Calculated properties

Sc5Co5Ga (space group Cmcm); r2SCAN; theoretical band gap 0.00 eV
SnHgAg$_2$TeS$_3$ (space group Cm); r2SCAN+rVV10; mean phonon frequency (Ag) 70 cm-1; mean phonon frequency (Hg) 55 cm-1; mean phonon frequency (Sn) 137 cm-1; mean phonon frequency (Te) 108 cm-1; mean phonon frequency (S) 237 cm-1
Pt$_7$Zr (space group I4/mmm); r2SCAN; interband ε2 (3 eV) 17; interband ε2 (5 eV) 8.6
C$_{14}$H$_{12}$Br$_4$ (space group P-1), at 1 gigapascals; r2SCAN+D3(BJ)-ATM; volume 11.5 Å³ per atom [expt.: C14H12Br4 (P-1) at ambient pressure: volume = 12.28 Å³/atom (100 K, diffraction)]
VAsO$_4$F (space group Cm); r2SCAN+U+rVV10; volume 15.4 Å³ per atom
Mg3PtAl3Ge2 (space group P-62m); r2SCAN; shear modulus 49.3 GPa; Young's modulus 125 GPa; Poisson ratio 0.27; density 5.21 g/cm³; hydrostatic bulk modulus 89.0 GPa; universal anisotropy index 0.02
Pt(NH3)2(OH)2Cl2 (space group P21/m); r2SCAN+rVV10; electron mass (along b) 1.5 m_e; electron mass (at 11° from the normal to the bc plane) 2.9 m_e; electron mass (at 11° from c) 4.5 m_e
La$_4$PNS$_2$ (space group P2/m); r2SCAN; interband ε2 (3 eV) 4.5; interband ε2 (5 eV) 6.5
AlInMgTe$_4$ (space group I-4), magnesium vacancy defect (v$_{\mathrm{Mg}}$); DD-RSH-CAM (remark: further charges may be stable); transition level above valence band (0/-1) 0.77 eV; transition level below conduction band (0/-1) 1.74 eV; transition level above valence band (-1/-2) 1.15 eV; transition level below conduction band (-1/-2) 1.37 eV
Rb$_4$P$_2$O$_7$ (space group P6$_3$/mmc); HSE06; theoretical band gap 5.35 eV
ordered Ga$_{0.5}$Al$_{0.5}$N (space group Pmc2$_1$), magnesium-for-aluminum substitution (Mg$_{\mathrm{Al}}$); HSE06 (remark: further charges may be stable); transition level above valence band (0/-1) 0.50 eV; transition level below conduction band (0/-1) 3.88 eV
Li2ScGaBr6 (space group R3); r2SCAN+rVV10; distance to the next valence band 1.14 eV